Simulation summary

## MoSeTe [R3m]
PBE+D3(BJ) results
lowest optical phonon at the zone centre (negative if imaginary): 139.0 cm⁻¹
mean lattice thermal conductivity at 300 K: 20.22 W/(m K)
lattice thermal conductivity across the c axis at 300 K: 28.32 W/(m K)
lattice thermal conductivity along the c axis at 300 K: 4.017 W/(m K)
mean lattice thermal conductivity at 300 K with a single isotope of each element: 21.71 W/(m K)

## ordered Mg0.5Cd0.25Zn0.25O [P3m1], at 6 GPa
PBE+U results
lowest optical phonon at the zone centre (negative if imaginary): 50.04 cm⁻¹

## hexagonal La2O2S [P-3m1], at 4 GPa
PBEsol results
lowest optical phonon at the zone centre (negative if imaginary): 110.9 cm⁻¹
mean lattice thermal conductivity at 300 K: 16.03 W/(m K)
lattice thermal conductivity across the c axis at 300 K: 17.43 W/(m K)
lattice thermal conductivity along the c axis at 300 K: 13.24 W/(m K)
mean lattice thermal conductivity at 300 K with a single isotope of each element: 16.05 W/(m K)
observed: La2O2S (hexagonal, P-3m1) at ambient pressure: thermal conductivity 5 W/(m K) (single crystal)

## AlRuTi2 [P4/mmm]
SevenNet-l3i5 (machine-learned potential) results
lowest optical phonon at the zone centre (negative if imaginary): 131.3 cm⁻¹

## AlB2-type YB2
PBE results
lowest optical phonon at the zone centre (negative if imaginary): 346.9 cm⁻¹

## wurtzite CdSe [P63mc], at 1 GPa
PBEsol results
lowest optical phonon at the zone centre (negative if imaginary): 26.74 cm⁻¹
mean lattice thermal conductivity at 300 K: 6.544 W/(m K)
lattice thermal conductivity across the c axis at 300 K: 6.174 W/(m K)
lattice thermal conductivity along the c axis at 300 K: 7.283 W/(m K)
mean lattice thermal conductivity at 300 K with a single isotope of each element: 6.733 W/(m K)
observed: CdSe (P63mc) at ambient pressure: thermal conductivity 9 W/(m K) (300 K, approximate); CdSe (hexagonal, P63mc): thermal conductivity 6.9 W/(m K) (single crystal, along c, undoped); CdSe (hexagonal, point group 6mm, P63mc) at ambient pressure: thermal conductivity 6.2 W/(m K) (single crystal, in the basal plane, 293 K)

## PbTiO3 [P4mm]
PBEsol results
lowest optical phonon at the zone centre (negative if imaginary): 91.50 cm⁻¹
mean lattice thermal conductivity at 300 K: 4.529 W/(m K)
lattice thermal conductivity across the c axis at 300 K: 5.202 W/(m K)
mean lattice thermal conductivity at 300 K with a single isotope of each element: 4.539 W/(m K)
observed: thermal conductivity 2 W/(m K) (single crystal)

## Sn2SrSb2 [P-3m1]
PBEsol results
lowest optical phonon at the zone centre (negative if imaginary): 35.07 cm⁻¹

## Bi2Sn2Ni3 [Cm]
PBE results
lowest optical phonon at the zone centre (negative if imaginary): 73.54 cm⁻¹

## antifluorite Mg2Si
PBEsol results
lowest optical phonon at the zone centre (negative if imaginary): 259.9 cm⁻¹
mean lattice thermal conductivity at 300 K: 10.48 W/(m K)
mean lattice thermal conductivity at 300 K with a single isotope of each element: 11.12 W/(m K)
observed: thermal conductivity 8.2 W/(m K) (300 K)

## YLaO3 [P-6m2]
PET-OMAD-S (machine-learned potential) results
lowest optical phonon at the zone centre (negative if imaginary): 81.92 cm⁻¹

## WMoGe [I-4m2]
SevenNet-l3i5 (machine-learned potential) results
lowest optical phonon at the zone centre (negative if imaginary): -88.59 cm⁻¹

## Al3CuPt [P3m1]
PET-OMat-S (machine-learned potential) results
lowest optical phonon at the zone centre (negative if imaginary): 109.1 cm⁻¹

## TiZr2TaN4 [P4/mmm]
r2SCAN results
lowest optical phonon at the zone centre (negative if imaginary): 126.6 cm⁻¹

## AlB2N2P [I-4m2]
PBE results
lowest optical phonon at the zone centre (negative if imaginary): 276.8 cm⁻¹

## CdCl2-type CdBr2, uniaxial [11-20] strain of +4.5%
PBE+D3(BJ) results
lowest optical phonon at the zone centre (negative if imaginary): 73.50 cm⁻¹
mean lattice thermal conductivity at 300 K: 1.294 W/(m K)
lattice thermal conductivity across the c axis at 300 K: 1.664 W/(m K)
mean lattice thermal conductivity at 300 K with a single isotope of each element: 1.297 W/(m K)

## half-Heusler SnPtTi [F-43m]
PBEsol results
lowest optical phonon at the zone centre (negative if imaginary): 184.1 cm⁻¹
mean lattice thermal conductivity at 300 K: 18.80 W/(m K)
mean lattice thermal conductivity at 300 K with a single isotope of each element: 19.35 W/(m K)

## D022 Al3Ti, +1.5% biaxial (001) strain at constant perpendicular cell length
EAM (force field) results
remark: doubtful: it relaxed to a cell whose proportions differ from the given one's by over 8%
lowest optical phonon at the zone centre (negative if imaginary): 217.3 cm⁻¹

## BaCu2Se2 [I4/mmm], -1.5% biaxial strain in the (001) plane
PBEsol results
lowest optical phonon at the zone centre (negative if imaginary): 65.84 cm⁻¹

## Al3IrPtCo [P4mm]
PET-OMat-S (machine-learned potential) results
lowest optical phonon at the zone centre (negative if imaginary): 66.94 cm⁻¹

## Al2Ta [P6/mmm]
PET-OMAD-S (machine-learned potential) results
lowest optical phonon at the zone centre (negative if imaginary): 84.99 cm⁻¹

## WHf2C3 [I4/mmm]
PET-OMat-S (machine-learned potential) results
lowest optical phonon at the zone centre (negative if imaginary): 104.6 cm⁻¹

## CuNiAl2 [Fm-3m]
LDA results
lowest optical phonon at the zone centre (negative if imaginary): 145.0 cm⁻¹

## Ag2CuAl [P3m1]
PBEsol results
lowest optical phonon at the zone centre (negative if imaginary): 60.24 cm⁻¹
resistivity from phonons at 300 K (in the basal plane): 6.581 μΩ cm
resistivity from phonons at 300 K (along c): 6.669 μΩ cm
electron-phonon coupling constant λ: 0.289
electrons' mean free path at 300 K: 16.98 nm